- MgPdC in P3: r2SCAN atomic volume 13.5 Å³/atom
- Hf5Ga3 in P63/mcm, -0.8% (0001) biaxial strain: PBEsol DOS within ~0.4 eV of EF 0.730 states/eV per atom, energy difference ΔE with respect to the unstrained lattice 2.296 meV per atom, direction-averaged in-plane stress σip (positive for tension) -2.440 GPa
- CBrAs in R3m: r²SCANh computed lowest direct bandgap 4.016 eV
- AuIn3Sn2S8 in R3m: HSE06 computed Eg (direct) 1.11 eV, computed E_gap with SO coupling 0.09 eV, computed SOC-corrected minimum direct gap 1.10 eV
- Y7BCl12 in R-3: r²SCAN+rVV10 Y–B nearest-neighbor distance 2.50 angstrom, Y–Cl nearest-neighbor distance 2.70 angstrom
- Y4Hf3O12 in P-1, V_{O} center, 2i site at (0.33, 0.42, 0.53): r²SCAN with HSE06 band edges (remark: further charges may be stable) (2+/+) thermodynamic transition level above the valence band edge 3.83 eV, (2+/+) thermodynamic transition level below the conduction band edge 2.29 eV, (+/0) thermodynamic transition level above the valence band edge 4.23 eV, (+/0) thermodynamic transition level below the conduction band edge 1.89 eV
- Rb3Au3Cl8 in C2/c: r²SCAN+rVV10 C11 27.5 GPa, C12 17.3 GPa, C13 15.1 GPa, C22 25.8 GPa, C23 16.8 GPa, C33 28.8 GPa
- LiRuF6 in R-3, 99Ru Mössbauer resonance: r2SCAN ruthenium isomer shift referenced to metallic ruthenium 0.08 mm/s, quadrupole coupling eQV_zz at the Ru site -0.03 mm/s, principal component of the electric field gradient at the ruthenium site -0.40 ×10²¹ V/m², Ru-site field-gradient asymmetry parameter 0.11
- TlCdSnCl5 in C2/c: r²SCAN+rVV10 6s orbital population per Tl atom (occupied states) 2.0, occupied Tl 6s band center relative to the valence band maximum -3.77 eV, 6p orbital population per Tl atom (occupied states) 0.7, 4d orbital population per Cd atom (occupied states) 10, occupied Cd 4d band center relative to the valence band maximum -8.04 eV, 5s orbital population per Sn atom (occupied states) 2.0
- Cs(HF)(H2PO4) in Pbca: r2SCAN E_above_hull 0.0 meV per atom, E_coh 4.26 eV atom⁻¹, density 3.00 g/cc
- Ba3CaRuO6 in R-3c: r2SCAN electron eff. mass (ab plane) 8.1 m_e, me*[001] 12 m_e
- Cd2GeSiAs4 in I-4, P_{Si} center, in the growth environment that most promotes this defect: r²SCAN+rVV10 with HSE06 band edges defect formation energy ΔHD,q (q = +1, EF = EV) 0.42 eV, defect formation energy ΔHD,q (q = 0, EF = EV) 1.42 eV, defect formation energy ΔHD,q (q = -1, EF = EV) 2.58 eV
- AgPF6 in Fm-3m: HSE06 computed energy gap 5.47 eV
- RaLuF5 in C2/c: r2SCAN E_above_hull 13 meV per atom, E_coh 5.74 eV atom⁻¹, density 7.69 g/cc, ΔHf (incl. SOC) -4.284 eV atom⁻¹
- Sc12Ni6In in Im-3: r2SCAN DOS at EF 0.88 per eV per atom
- RbEuS2 in R-3m: r²SCAN+rVV10 atomic volume 28.5 Å³/atom [experiment: volume 28.12 Å³/atom (293 K, diffraction)]
- Pt5PbP in P4/mmm, +1.2% (110) biaxial strain: rVV10 DOS within ~0.2 eV of EF 0.363 states/eV per atom
- stannite-type Cu2CoSnS4: optB88-vdW (remark: in its own antiferromagnetic order) magnetic moment 0.00 μB per atom
- BaSrGe3 in Cmcm: r2SCAN magnitude of e²qQ/h at the Sr site 12.2 MHz, max. NQR freq. (Sr) 2.04 MHz
- SmCoGe in Pnma, neutral V_{Co} center, Co-rich conditions: r2SCAN defect formation energy 0.31 eV
- Ag4ZnAl in Cmmm: r2SCAN bulk resistivity times mean free path along the axis where the product is largest 12.0 ×10⁻¹⁶ Ω m²
- MgSn(PO4)2 in C2/m: r2SCAN Mg-projected mean phonon frequency 288 cm⁻¹, Sn-projected mean phonon frequency 206 cm⁻¹, P-projected mean phonon frequency 650 cm⁻¹, O-projected mean phonon frequency 532 cm⁻¹
- C24H30CdN4O10S2 in C2: r²SCAN+rVV10 E_above_hull 188 meV per atom, E_coh 4.74 eV atom⁻¹, density 1.78 g/cc
- LiSbS2 in C2/c: r2SCAN static dielectric constant 76.4